| formula | formation enthalpy [kJ/mol], experimental |
|---|---|
| Ag3Sb (Pmmn, powder) | 1.13 |
| TeO2 (P43212, 298.15 K) | -322.7 |
| LiHg3 (P63/mmc, 291 K) | -112.1 |
| As2O3 (Fd-3m, 298 K) | -658.5 |
| As4S4 (C2/c, 298.15 K) | -134.7 |
| YZn (Pm-3m, extrapolated from higher temperatures, at 298 K, from the vapour pressure of zinc) | -89.7 |
| Cu3Pt (Pm-3m, powder) | -43.19 |
| USi2 (I41/amd) | -128.1 |